triclinic C4H14F6N8S2Si (space group No. 2); r2SCAN+rVV10; Vzz at the Si nucleus: 0.96 ×10²¹ V/m²; Si-site field-gradient asymmetry parameter: 0.90; Vzz at the S nucleus: 21.4 ×10²¹ V/m²; S-site field-gradient asymmetry parameter: 0.71; magnitude of the S quadrupole coupling constant: 35.9 MHz; highest pure quadrupole resonance frequency of sulfur: 19.4 MHz
orthorhombic ordered Ge0.5Si0.5O2 (space group No. 65), +2% biaxial strain in the (001) plane; PBEsol; lowest ω_opt(Γ) (< 0 if imaginary): 186.4 1/cm; average κL at 300 K: 36.56 W/m·K; isotropic average of the lattice thermal conductivity tensor at 300 K in the absence of isotopic disorder: 37.84 W/m·K
tetragonal Mg2YCa (space group No. 123); r2SCAN; electronic DOS at the Fermi energy: 0.69 per eV per atom
orthorhombic ordered In0.25Ga0.75As0.5Sb0.5 (space group No. 25); HSE06 (remark: doubtful: it includes the strain energy of another functional's geometry); formation enthalpy: -0.30 eV atom⁻¹
hexagonal Pd2Ge (space group No. 189); r2SCAN; net magnetic moment μ: 0.00 μB per atom
orthorhombic Cu2POF5 (space group No. 44); PBEsol (remark: doubtful); direction-averaged hole mass mh (harmonic mean): 4.293 m_0
monoclinic SrFe3P4O14 (space group No. 14); r2SCAN+U; effective hole mass parallel to b: 15 m_0
cubic Ga7Ba8 (space group No. 198); r2SCAN; cell volume per atom: 36.8 A^3/atom
a-Si–Y–Al–O–N (15.4 at.% Si, 12.3 at.% Y, 10.8 at.% Al, 53.5 at.% O and 8 at.% N); r2SCAN+rVV10 (remark: a learned potential made the glass); harmonic cV at 500 K: 0.745 J/(g K); harmonic cV at 600 K: 0.783 J/(g K)
monoclinic HgPb5S6 (space group No. 12); HSE06; min. Pb–1NN distance: 2.838 Å; maximum first-shell Pb–neighbour separation r_max: 3.160 Å
BaCaSeTe (space group Cm); HSE06; calculated electronic band gap: 2.40 eV
monoclinic Al2Zn3Se6 (space group No. 5); r2SCAN+rVV10; rigidity modulus: 29 GPa; modulus of elasticity: 73 GPa
rhombohedral MnIn3Cd2S8 (space group No. 166), on the lattice of Mg2In3MnS8; HSE06; net magnetic moment μ: 0.29 μB per atom
orthorhombic Pb6Sb2O13 (space group No. 44); r2SCAN; Vzz at the Sb nucleus: 6.88 ×10²¹ V/m²; Sb-site field-gradient asymmetry parameter: 0.29; magnitude of the Sb quadrupole coupling constant: 90.4 MHz; highest pure quadrupole resonance frequency of antimony: 26.7 MHz
triclinic PdAgCl4 (space group No. 2); r2SCAN+rVV10; d_interlayer (bulk): 5.47 Å; distance of closest approach between atoms of different layers: 3.42 Å
tetragonal LaSb2O4Cl (space group No. 123); PBEsol; total (electronic + ionic) dielectric constant: 70.7
AgCoInF6 (space group P-31c); r2SCAN+U; distance to the convex hull: 43 meV/atom; mass per unit volume: 4.97 g/cm^3
cubic indium monosulfide (InS) (space group No. 225); SG4; formation enthalpy: -0.40 eV atom⁻¹ [experiment: InS (Pnnm): formation enthalpy = -138.1 kJ/mol (298.15 K)]
hexagonal Ga2La (space group No. 191), -2% uniaxial strain along [1-100]; SG4; cell volume per atom: 22.8 A^3/atom [experiment: unstrained Ga2La (P6/mmm): volume = 23.71 Å³/atom (diffraction)]
monoclinic gallium telluride; revPBE (remark: it relaxed far from the starting structure; without LO-TO splitting); highest optical phonon frequency at Γ: 264 1/cm [experiment: highest zone-centre phonon = 283.8 cm⁻¹ (monoclinic, angle-resolved polarized Raman)]
triclinic MoBi14O24 (space group No. 1); r2SCAN; Vzz at the Mo nucleus: 3.04 ×10²¹ V/m²; Mo-site field-gradient asymmetry parameter: 0.48; magnitude of the Mo quadrupole coupling constant: 1.62 MHz; highest pure quadrupole resonance frequency of molybdenum: 0.466 MHz
trigonal germanium ditelluride (GeTe2) (space group No. 164), on the lattice of SiTe2; HSE06; calculated electronic band gap: 0.00 eV [experiment: GeTe2 (phase not stated): optical gap = 0.82 eV (film, annealed at 100 °C, partly crystallised, Tauc plot)]
orthorhombic NiSc2As (space group No. 38), -2% biaxial strain in the (001) plane; PET-OMat-S (machine-learned potential); cell volume per atom: 17.4 A^3/atom
trigonal Mo4Cr2Nb3 (space group No. 164); LDA (VWN); calculated electronic band gap: 0.00 eV